{"formula": "La3YO6", "sg": "Ia-3", "case": "electrons", "xc": "r²SCAN with spin–orbit coupling", "S (600 K, doping 1e+18 cm⁻³) [μV K⁻¹]": -531, "S (600 K, doping 1e+19 cm⁻³) [μV K⁻¹]": -334, "S (600 K, doping 1e+20 cm⁻³) [μV K⁻¹]": -154, "S (600 K, doping 1e+21 cm⁻³) [μV K⁻¹]": -41}
{"formula": "Rh2Ni", "sg": "C2/m", "xc": "DFT-PBEsol", "calculated band gap E_g [eV]": 0.0}
{"formula": "LaIr5", "sg": "P6/mmm", "xc": "DFT (r2SCAN)", "DOS at the Fermi level [per eV per atom]": 1.24}
{"formula": "amorphous Sb28Ge23P14Te35", "xc": "r²SCAN+rVV10", "remark": "a learned potential made the glass; this method failed its lab check; its conductivities tend to be low", "Allen-Feldman thermal conductivity at 600 K [W m-1 K-1]": 0.166}
{"formula": "L10 NiFe", "case": "+1.5% biaxial strain parallel to (110)", "xc": "DFT (LDA)", "magnetic moment per atom [μB per atom]": 1.4, "measured": "unstrained NiFe (alloy, Fm-3m): saturation moment per atom = 1.64 μB (magnetic induction)"}
{"formula": "MgZnPbCrO6", "sg": "R3", "xc": "PBEsol+SOC", "calculated direct band gap [eV]": 0.740}
{"formula": "RuRh2PtGa4", "sg": "R-3m", "xc": "DFT (r2SCAN)", "DOS at the Fermi level [per eV per atom]": 0.38}
{"formula": "largely disordered NiZr on a-ZrO2", "xc": "r²SCAN with HSE06 band edges", "remark": "a learned potential made the glass; doubtful", "Schottky barrier height for holes [eV]": 4.182}
{"formula": "RhZrTe4", "sg": "C2/m", "xc": "r²SCAN+rVV10", "atomic volume [A^3/atom]": 28}
{"formula": "Er2SbCl2", "sg": "P-3m1", "xc": "r²SCAN+D4", "particle elongation (Gibbs–Wulff construction)": 1, "flatness of the Wulff polyhedron": 5.63, "Wulff area ratio A_{hkl}/A_total for the dominant form [%]": 72, "weighted surface energy of the Wulff shape [J/m²]": 0.20, "E_f of a 5 nm nanoparticle [eV/atom]": -1.834, "particle sphericity from the Wulff construction": 0.59}
{"formula": "ordered Sr0.4Ca0.6GaSi", "sg": "P-6m2", "xc": "DFT (r2SCAN)", "shear modulus G [GPa]": 44.3, "elastic modulus (E) [GPa]": 107, "Poisson's ratio (μ)": 0.20, "crystallographic density D_x [g/cc]": 3.87, "bulk modulus (K) [GPa]": 55.5, "universal elastic anisotropy (A_U)": 0.35}
{"formula": "Al2TeSe2", "sg": "I4_1md", "case": "for T = 600 K", "xc": "r²SCAN+rVV10", "median phonon mean free path for heat conduction [nm]": 80, "median group velocity of heat-carrying phonons [km s⁻¹]": 1.9, "τ_median of heat-conducting phonons [ps]": 31}
{"formula": "ZrNi2Si2", "sg": "I4/mmm", "xc": "DFT (r2SCAN)", "a-axis resistivity at 300 K [μΩ cm]": 16, "electrical resistivity along the c axis at 300 K [μΩ cm]": 8.6}
{"formula": "ordered Ba0.5Ca1.5Si5O3N6", "sg": "P1", "xc": "DFT (r2SCAN)", "C44 [GPa]": 30.2, "C55 [GPa]": 57.8, "C66 [GPa]": 127, "C14 [GPa]": -12.7, "C15 [GPa]": -14.8, "C16 [GPa]": 9.7}
{"formula": "Ag2(NH3)4SO4", "sg": "P-421c", "xc": "r²SCAN and r²SCAN+rVV10", "maximum polar-mode LO frequency ω_LO [cm^-1]": 3444}
{"formula": "LaSc3Se6", "sg": "P2_1/m", "xc": "hybrid DFT (HSE06)", "magnetic moment per atom [μB per atom]": 0.0}